Dy2CN2O2 [P-3m1], on the lattice of La2CN2O2 by HSE06 hybrid DFT => N(E) within ~0.2 eV of EF 0.948 states/eV per atom, spin polarisation in the vicinity of the Fermi level -100 %, highest spin magnetic moment among all atomic sites 4.915 μ_B
Ti2S [P63/mmc] by HSE12 => lowest zone-center optical phonon frequency (negative if imaginary) 130.5 cm-1
chalcopyrite CuGaSe2 [I-42d], Ga on Se's site, in the growth that favours it most by r2SCAN with HSE06 band edges => formation energy at the VBM for charge state -1 3.33 eV, formation energy at the VBM for charge state -2 5.15 eV
Cu2Ni3Pd2 [Cm] by BEEF-vdW (remark: doubtful: it includes the strain energy of another functional's geometry) => mixing energy relative to Cu2Pd5 and Cu2Ni5 in the C2/m structure 22.07 meV/atom
MgSnN2 [Pna2_1] by r2SCAN meta-GGA => atomic volume 14 Å³/atom
Sc3RhC4 [Immm] by r2SCAN meta-GGA (remark: has imaginary modes) => maximum imaginary frequency in the phonon spectrum (given as negative) -121 cm-1, highest lattice vibrational frequency 1111 cm-1
Nb4SnC2Se [P-6m2] by r2SCAN meta-GGA => density of states at the Fermi energy including spin-orbit interaction 0.39 per eV per atom
LaRhAg [Cmcm] by r2SCAN meta-GGA => mean Bader atomic volume of lanthanum 21.2 Å³, mean Bader atomic volume of rhodium 21.7 Å³, mean Bader atomic volume of silver 24.1 Å³
BaRh2P2 [I4/mmm] by SevenNet-l3i5 (machine-learned potential) => lowest zone-center optical phonon frequency (negative if imaginary) 60.23 cm-1
Y2IrSn6 [Cmmm] by r2SCAN meta-GGA => interband ε2 averaged over 800–2500 nm 34
MgTaPt2 [P4/mmm] by r2SCAN meta-GGA => density of states at the Fermi energy including spin-orbit interaction 0.36 per eV per atom, cohesive energy including spin-orbit coupling 5.66 eV atom⁻¹
C17H19ClN2O3 [C2] by r2SCAN+rVV10 => atomic volume 9 Å³/atom; vs measured: volume 9.49 Å³/atom (298 K, diffraction)
Fe4Ir2GaSi [P-4m2] by r2SCAN meta-GGA => compression modulus 208 GPa
WPdTe3Se [P3m1] by RPA@r2SCAN (remark: doubtful: it includes the strain energy of another functional's geometry) => ΔEf 0.0 eV atom⁻¹
cubic GaP by DFT-LDA => vL 6.21 km/s, shear-wave speed 3.62 km/s, T_Debye 441 K; vs measured: longitudinal speed of sound 6.33 km/s, transverse speed of sound 3.75 km/s, Debye temperature 446 K (300 K)
Ba4PtO6 [R-3c], hole transport by r2SCAN with spin–orbit coupling => maximum PF/τ at room temperature 4.3 ×10¹⁰ W/(m K² s), maximum PF/τ at 600 K 5.6 ×10¹⁰ W/(m K² s), maximum PF/τ at 900 K 6.3 ×10¹⁰ W/(m K² s)
Pd5PtAu6 [Immm] by r2SCAN meta-GGA => imaginary dielectric function ε2 (interband only) at 0.5 eV 37, imaginary dielectric function ε2 (interband only) at 0.75 eV 31, imaginary dielectric function ε2 (interband only) at 1 eV 28, imaginary dielectric function ε2 (interband only) at 1.25 eV 24, imaginary dielectric function ε2 (interband only) at 1.5 eV 21, imaginary dielectric function ε2 (interband only) at 2 eV 15
Cs5PaS5 [C2] by r2SCAN+rVV10 => ΔEf -1.6 eV atom⁻¹
(114) MgPd2Sn surface [I4/mmm], slab: large by BEEF-vdW, on RPBE's structures => energy of adsorption Ead of hydrogen at the BEEF-vdW level -0.07 eV, BEEF-vdW adsorption energy of CO -0.64 eV, ΔΔE_ads(H − CO) from DFT with BEEF-vdW 0.57 eV
MgMn3Hg2Te6 [C2] by DFT (PBEsol) => ΔEf -0.1 eV atom⁻¹
Ti4Ga3 [P6/mmm] by r2SCAN meta-GGA => imaginary dielectric function ε2 (interband only) at 3 eV 12, imaginary dielectric function ε2 (interband only) at 5 eV 11
Sr2Mg3Zn4 [Cmce] by r2SCAN meta-GGA => real part of the dielectric function at 633 nm -16, imaginary part of the dielectric constant at a wavelength of 633 nm 12
CrSCl, two-dimensional structure, two layers, turned 180°, Cl over Cr by DFT-LDA (remark: doubtful) => ionisation energy 6.3 eV
La3LuBeS7 [P6_3] by r2SCAN meta-GGA => slope of Eg versus pressure -80.1 meV/GPa, computed bandgap volume deformation potential αV 4.26 eV, computed slope of the minimum direct gap vs. ln(V/V0) 4.41 eV, bulk modulus (K) 53.1 GPa